Q: What does r²SCAN give for VMn4Co10Ga5 (space group #166)?
A: The net magnetization is 0.00 μB per atom.

Q: What does r²SCAN give for YScAu2Si2 (space group #156)?
A: The imaginary dielectric function ε2 (interband only) at 0.5 eV is 17, the imaginary dielectric function ε2 (interband only) at 0.75 eV is 12, the imaginary dielectric function ε2 (interband only) at 1 eV is 13, the imaginary dielectric function ε2 (interband only) at 1.25 eV is 15, the imaginary dielectric function ε2 (interband only) at 1.5 eV is 26 and the imaginary dielectric function ε2 (interband only) at 2 eV is 28.

Task: estimate the r²SCAN result for MgAg5Sn (space group C2/c).
Answer: plasma energy ħω_p 5.76 eV, rms Fermi velocity ⟨v_F²⟩^(1/2) 9.29 ×10⁵ m/s, resistivity–mean free path product (ρλ) 14.6 ×10⁻¹⁶ Ω m², plasma frequency along the direction where it is lowest 5.32 eV, maximum Drude plasma frequency 6.00 eV and resistivity × MFP along the best axis 13.5 ×10⁻¹⁶ Ω m²

Task: estimate the r2SCAN + SOC result for CrTeSe (space group #11).
Answer: MAE/V 1.39 MJ/m³, magnetocrystalline energy 0.60 meV per magnetic atom, anisotropy field 8.3 T, hardness parameter κ 3.14, BH_max limit 35 kJ/m³ and total spin magnetisation (μ₀M_spin) 0.42 T

Q: What does r²SCAN give for Sr7NbSi2N9 (space group P21/m)?
A: The effective mass of electrons is 0.71 m₀.

Task: estimate the r2SCAN+rVV10 shifted to the HSE06 gap result for C8H15NO6 (space group P21).
Answer: direct absorption edge (α = 1 μm⁻¹) 6.48 eV, calculated E_onset − Eg 0.11 eV, direct absorption edge (α = 10 μm⁻¹) 6.88 eV, 589 nm absorption coefficient due to k-conserving transitions 0.00 per μm and photovoltaic efficiency limit of a 0.5 μm film from direct optical transitions 0.0 %

Q: What does r²SCAN give for Ca2Rh2ZnSn3 (space group #8)?
A: The number of 4d electrons per rhodium atom in filled states is 8.7, the Rh 4d-band center vs. EF (occupied states) is -2.33 eV, the number of 3d electrons per zinc atom in filled states is 10, the Zn 3d-band center vs. EF (occupied states) is -7.16 eV, the number of 5s electrons per tin atom in filled states is 1.5 and the Sn 5s-band center vs. EF (occupied states) is -7.65 eV.

Task: estimate the r²SCAN result for PbSnAs2 (space group #122) (lattice parameters set to CdSnAs2 values).
Answer: wavenumber of the lowest-lying optical phonon at the Brillouin zone centre (negative if imaginary) -63.50 cm^-1

Experiment gives KMnF3 (Pm-3m) a volume of 14.70 Å³/atom (298 K, diffraction).
Task: estimate the r2SCAN+U result for cubic perovskite KMnF3 (space group #221).
Answer: average volume per atom 14.8 Å3/atom

Q: What does r²SCAN give for Na4UO5(110) surface (space group #87) (Na-terminated, with O beneath)?
A: The scalar surface stress ½ Tr f (positive if tensile) is 0.1 N/m.

Q: What does r²SCAN give for NaAgCl2 (space group #166)?
A: The n-type DOS effective mass is 0.37 m₀, the conduction band effective density of states Nc at 300 K is 5.7e+18 cm^-3, the energy separation between the two lowest conduction bands is 2.61 eV, the mh is 2.6 m₀, the valence band DOS mass is 9.3 m₀ and the valence-band effective DOS at 300 K is 7.1e+20 cm^-3.

Task: estimate the r²SCAN result for CoNiSi4 (space group #227).
Answer: ΔEf -0.42 eV per atom

Q: What does PBEsol give for a Rh_{Zr}× center in Zr2TiRh3 (space group #71) (36 atoms per supercell)?
A: The DOS within ~0.4 eV of EF is 0.603 states/eV per atom.

Q: What does r2SCAN+U give for V4(P4O13)(PO4)(P2O7) (space group P-1)?
A: The K0 is 95 GPa.

Q: What does PBEsol give for TaW3Mo4Ru4Pt4 (space group Immm) (-4.5% biaxial strain in the (001) plane)?
A: The DOS within ~0.4 eV of EF is 0.680 states/eV per atom, the strain energy per atom is 106.2 meV/atom and the avg. in-plane stress (+ = tension) is -26.97 GPa.

Task: estimate the r²SCAN result for V4Co5As5 (space group I-4).
Answer: single-crystal elastic constant C16 -9.7 GPa

Task: estimate the r²SCAN result for CaAl2SiO6 (space group #1).
Answer: linear pressure coefficient of Eg 43.8 meV/GPa, calculated slope of Eg versus the natural logarithm of volume -6.22 eV, calculated dE_g^dir/d ln V -6.21 eV and bulk modulus of elasticity 142 GPa

Task: estimate the r2SCAN+U result for Ce2W3O12 (space group #15).
Answer: linear pressure coefficient of Eg -71.5 meV/GPa, calculated slope of Eg versus the natural logarithm of volume 4.67 eV, calculated dE_g^dir/d ln V 4.64 eV, volume dependence of the magnetic moment, ∂ln m/∂ln V 0.00 and bulk modulus of elasticity 65.2 GPa

Task: estimate the MACE-MPA-0 (machine-learned potential) result for Ag2HgSnS4 (space group #121).
Answer: average volume per atom 25.5 Å3/atom

Task: estimate the r2SCAN+rVV10 result for Pd3V2S8 (space group #164).
Answer: largest phonon frequency in the Brillouin zone 589 cm^-1, ωLO,max at Γ 589 cm^-1, mean vibrational frequency 243 cm^-1, first-moment Debye temperature 466 K, max. phononic bandgap width 99 cm^-1 and zero-point vibrational energy 45.2 meV/atom

Q: What does r2SCAN+U give for Ba2Mn(BO3)2 (space group R-3m)?
A: The splitting between the top valence band and the next same-spin band is 0.33 eV.

Experiment gives CoSb2O6 (P42/mnm) a volume of 11.14 Å³/atom (diffraction).
Task: estimate the HSEsol result for trirutile CoSb2O6.
Answer: average volume per atom 11.0 Å3/atom

Q: What does r2SCAN shifted to the HSE06 gap give for Ba3TeO4Cl2 (space group #38)?
A: The direct absorption edge (α = 1 μm⁻¹) is 5.17 eV, the calculated E_onset − Eg is 0.46 eV, the direct absorption edge (α = 10 μm⁻¹) is 5.36 eV, the 589 nm absorption coefficient due to k-conserving transitions is 0.00 per μm and the photovoltaic efficiency limit of a 0.5 μm film from direct optical transitions is 0.0 %.

Q: What does r2SCAN+rVV10 give for amorphous Si90Y10 oxynitride with 48% N (remark: a learned potential made the glass)?
A: The Cahill-Pohl minimum thermal conductivity at 300 K is 1.3 W/m-K, the high-temperature amorphous limit of thermal conductivity (Cahill–Pohl) is 1.7 W/m-K, the compressional wave velocity is 7.62 km s⁻¹ and the transverse sound velocity is 4.37 km s⁻¹.

Task: estimate the r2SCAN+rVV10 result for SbBrO2F6 (space group P2/c).
Answer: single-axis rms displacement u_rms (Sb, 0 K) 0.040 Å, single-axis rms displacement u_rms (Br, 0 K) 0.048 Å, single-axis rms displacement u_rms (O, 0 K) 0.081 Å and single-axis rms displacement u_rms (F, 0 K) 0.074 Å

Task: estimate the r²SCAN result for ScNiBC (space group #129).
Answer: D_calc 4.94 g/cm^3, formation energy with respect to competing phases -31 meV/atom, cohesion energy 6.24 eV per atom and total DOS at the Fermi energy 0.18 per eV per atom

Q: What does r²SCAN give for CrB-type TaB?
A: The elastic shear modulus is 228 GPa and the tensile modulus is 547 GPa.

Task: estimate the r²SCAN result for Sr2Rh4Sn3Bi (space group P-4m2).
Answer: number of 6s electrons per bismuth atom in filled states 1.7, Bi 6s-band center vs. EF (occupied states) -11.58 eV, number of 6p electrons per bismuth atom in filled states 3.4 and Bi 6p-band center vs. EF (occupied states) -3.53 eV

Q: What does r2SCAN+rVV10 give for Ni2MnTe3 (space group #11)?
A: The average volume per atom is 22.0 Å3/atom.

Task: estimate the PBEsol result for ZnAlPS (space group #160).
Answer: K0 82 GPa

Q: What does SevenNet-0 (machine-learned potential) give for a v_{In}× center (site 5 of 5) in In5GaP2Sb4 (space group #25) (24-atom cell, μi = μi(pure element))?
A: The formation enthalpy is 1.80 eV.

Task: estimate the r²SCAN result for La2CuGaAl6 (space group #99) (remark: doubtful).
Answer: DOS within ~0.2 eV of EF 0.359 states/eV per atom